Simulation summary

Ag8 Ca3 (C2/m) was studied in r2SCAN, where its atomic volume equals 22 Å³/atom. columbite magnesium niobate was studied in r2SCAN, at 300 K with vibrations, where its mean atomic volume at T = 300 K (r²SCAN, lattice vibrations included) equals 11.47 Å³/atom. Experiment gives it a volume of 11.31 Å³/atom (diffraction). Within HSE06, Ag2 Bi1 F8 Sr1 (P-1) is found to have a calculated minimum direct energy gap of 0.16 eV. Ir1 Ti1 Zn3 (P21/m) was studied in r2SCAN, where its CIE 1976 lightness equals 80, its CIELAB a* (+ red, − green) equals 0.00, its b* value equals 2 and its CIELAB chroma equals 2. an orthorhombic PbBr2 (100)/cubic BAs (100) junction was studied in r2SCAN+rVV10, where its ideal work of separation (W_sep) equals 0.94 J m-2, its shortest nearest-neighbor distance across the interface equals 2.08 Å and its interface dipole (ID) equals 0.23 eV. Within r2SCAN+rVV10 with HSE06 band edges, a selenium vacancy defect (Vac_Se) in Cd2 Hg1 Se1 Te2 (Cmc21) (in the growth that favours it most) is found to have a defect formation energy at the valence band maximum (q = +2) of 0.60 eV, a defect formation energy at the valence band maximum (q = 0) of 1.25 eV, a defect formation energy at the valence band maximum (q = -1) of 2.43 eV and a defect formation energy at the valence band maximum (q = -2) of 3.38 eV. Within r2SCAN, the (012) surface of MnPd2 (Pnma) is found to have an electron work function of 4.4 eV. Within r2SCAN+U, K6Co2O5 (P42/mnm) is found to have a net magnetization of 0.0 μB/atom. PbMoO4 (I41/a) (at 16 GPa) was studied in TASK, where its hole effective mass (harmonic mean over directions) equals 0.984 m_0. O14 Sr5 W3 (Cc) was studied in r2SCAN shifted to the HSE06 gap, where its optical absorption edge at 1 μm⁻¹ (direct transitions only) equals 4.44 eV, its calculated absorption edge offset above Eg equals 0.60 eV, its optical absorption edge at 10 μm⁻¹ (direct transitions only) equals 4.82 eV, its α_direct at λ = 589 nm equals 0.00 per μm and its ideal solar cell efficiency η (thickness L = 0.5 μm, direct absorption) equals 0.0 %. Al1 C1 V3 (Cmcm) was studied in r2SCAN, where its √⟨u²⟩ per Cartesian component for V at 0 K equals 0.039 Å, its √⟨u²⟩ per Cartesian component for Al at 0 K equals 0.047 Å and its √⟨u²⟩ per Cartesian component for C at 0 K equals 0.051 Å. Within r2SCAN, Mo1 Pd1 V1 (P4/nmm) is found to have a formation energy of -0.2 eV per atom.